Holes in GaAsO4 (C2221) was studied in HSE06 + SOC (remark: The holes are so heavy that they may hop rather than move in bands, which the calculation assumes), where its thermoelectric power at 900 K and a carrier density of 1e+18 cm⁻³ equals 872 uV/K, its thermoelectric power at 900 K and a carrier density of 1e+19 cm⁻³ equals 674 uV/K, its thermoelectric power at 900 K and a carrier density of 1e+20 cm⁻³ equals 476 uV/K and its thermoelectric power at 900 K and a carrier density of 1e+21 cm⁻³ equals 278 uV/K.

monoclinic BaAg2SiTe3S (Cm) was studied in HSE06 + SOC, where its Seebeck coefficient S of the undoped material at 900 K equals -33 uV/K.

Within r2SCAN meta-GGA, cubic SrCa3Au (Pm-3m) is found to have a real part of the dielectric function at 633 nm of -7.9 and an imaginary dielectric function ε2(633 nm) of 7.6.

Within HSE06+D3, C (Fd-3m) is found to have a bulk elastic modulus of 478 GPa. As measured, it has a bulk modulus of 443 GPa (diamond).

Mg2Rh3Sn (P-3m1) was studied in r2SCAN meta-GGA, where its theoretical band gap equals 0.00 eV.

the (100) monoclinic YWN3 surface (P21/m) (terminated by N over Y) was studied in r2SCAN meta-GGA, where its isotropic surface stress f (tensile positive) equals -0.3 N/m.

Within r2SCAN+rVV10, the (11-1) monoclinic Cs3NpO2Cl4 surface (C2/c) (terminated by Cs2Cl over 2 Cl) is found to have an E_surf of 0.26 J/m2.

Within r2SCAN meta-GGA, tetragonal HfTiIr (I4mm) is found to have a theoretical band gap of 0.00 eV.

monoclinic NbSb3O8 (Pc) was studied in r2SCAN meta-GGA, where its one-dimensional r.m.s. amplitude of vibration of niobium atoms at 0 K equals 0.032 angstrom, its one-dimensional r.m.s. amplitude of vibration of antimony atoms at 0 K equals 0.034 angstrom and its one-dimensional r.m.s. amplitude of vibration of oxygen atoms at 0 K equals 0.057 angstrom.

Within r2SCAN meta-GGA, triclinic NaSb5O8 (P-1) is found to have a convex hull distance ΔE_hull of 0.0 meV per atom, a cohesive energy (E_coh) of 4.10 eV/atom, a ρ of 5.21 g/cm3 and a formation energy with SOC of -1.474 eV/atom. Experiment gives NaSb5O8 (P-1) a density of 5.36 g/cm³.

Within PET-OMat-S (machine-learned potential), cubic Ta3CrRu4 (Im-3m) is found to have a lowest zone-center optical phonon frequency (negative if imaginary) of 45.09 1/cm.

orthorhombic zirconium monoboride (ZrB) (Cmcm) was studied in r2SCAN meta-GGA (remark: the magnetic order is undecided), where its net spin moment equals 0.12 μ_B/atom.

monoclinic La8Au2Si (C2/m) was studied in r2SCAN meta-GGA, where its Vzz(Si) equals 2.56 ×10²¹ V/m².

Within HSE06 hybrid DFT, the (11-20) surface of SrMg2As2 (P-3m1) (4.4 Å film) is found to have an E_surf of 0.75 J/m2.

Within r2SCAN meta-GGA, Cs2LiCrH6 (P-3m1) is found to have a ΔHf of -0.35 eV/atom.

Within DFT (PBEsol), CuInGeS4 (I-4) (+3% biaxial strain in the (100) plane, other dimensions held) is found to have a lowest zone-center optical phonon frequency (negative if imaginary) of 80.18 1/cm.

Within r2SCAN+rVV10, Y2InTe4 (Fd-3m) is found to have an imaginary part of the interband dielectric function at 0.5 eV of 0.74, an imaginary part of the interband dielectric function at 0.75 eV of 0.10, an imaginary part of the interband dielectric function at 1 eV of 3.7, an imaginary part of the interband dielectric function at 1.25 eV of 4.5, an imaginary part of the interband dielectric function at 1.5 eV of 2.7 and an imaginary part of the interband dielectric function at 2 eV of 2.7.

Within r2SCAN meta-GGA, the (331) half-Heusler HfIrSb surface (terminated by Sb over Ir and, on the other side, terminated by Hf over Ir) is found to have a mean E_surf of 1.93 J/m2 and an azimuthally averaged mean surface stress (tensile > 0) of 1.7 N/m.

Ca3Pt8In (R3m) was studied in r2SCAN meta-GGA, where its colour parameter L* equals 80, its a* equals 0.00, its b* (CIELAB color) equals 1 and its metric chroma C*ab equals 1.

Within r2SCAN+rVV10, orthorhombic C6H4N4O2Zn (P212121) is found to have a convex hull distance ΔE_hull of 269 meV per atom, a cohesive energy (E_coh) of 5.04 eV/atom and a ρ of 2.06 g/cm3.

tetragonal Ru2NbIn (P4/mmm) was studied in r2SCAN meta-GGA, where its colour parameter L* equals 81, its a* equals -2, its b* (CIELAB color) equals 3 and its metric chroma C*ab equals 4.

Within r2SCAN meta-GGA, tetragonal Ac2Co2O3Se2 (I4/mmm) is found to have a theoretical band gap of 1.03 eV.

glassy Ag–Sb–Se (5 at.% Ag, 45 at.% Sb and 50 at.% Se) was studied in r2SCAN+rVV10 (remark: a learned potential made the glass; this method failed its lab check; its conductivities tend to be low), where its Allen–Feldman thermal conductivity κAF at T = 600 K equals 0.171 W/m-K.

Within TM, the (010) orthorhombic Sr3SiCl2 surface (Immm) (13.2 Å film) is found to have a VBM depth below vacuum of 1.92 eV.

Within HSE06 hybrid DFT, the (10-10) trigonal Ba3P6O6N8 surface (P-3) (terminated by P over O, from the bulk band edges) is found to have a CBM depth below vacuum of -0.29 eV.

Within DFT (PBEsol), NbMnAs (P-62m) (remark: not the ground state; doubtful: the cell's symmetry or starting geometry may have kept it from a lower structure) is found to have a lowest zone-center optical phonon frequency (negative if imaginary) of 98.22 1/cm.

monoclinic Al4NP2As (Cm) (on the lattice of Ga4NP2As) was studied in GW (G0W0 from r2SCAN), where its theoretical direct gap Eg,dir equals 1.448 eV.

SbTeSe4 (P2/m) was studied in r2SCAN, from the Fermi surface, where its mean plasma energy ħω_p equals 2.79 eV.

Within r2SCAN+rVV10, monoclinic Sn(SO4)2·2H2O (P21/c) is found to have a theoretical spin-orbit-corrected direct band-gap energy of 4.62 eV.

Within r2SCAN+rVV10, TaS3 (10-1) [P21/m] on top of SnO2 (100) [P42/mnm] is found to have a minimum distance across the interface d_min of 2.59 angstrom and an interface dipole barrier of -1.24 eV.

Within r2SCAN meta-GGA, rock salt titanium(III) nitride (Fm-3m) is found to have an unscreened Drude plasma energy of 7.85 eV, a lowest-energy plasmon of 2.74 eV, a transparency bandwidth above the plasmon resonance of 0.00 eV, a plasmonic quality factor −ε1/ε2 at 633 nm of 3.9, a fraction of incident sunlight absorbed by an opaque specimen of 23 % and a visible light transmission (VLT) through a 10 nm film of 72 %. In the lab, it shows a plasma energy of 7 eV.

Within r2SCAN+rVV10, Pmmn RuB2(100) on P6/mmm MgB2(0001) is found to have an interfacial work of separation of 4.32 J/m2, a minimum distance across the interface d_min of 1.67 angstrom and a junction contact potential of -0.518 eV.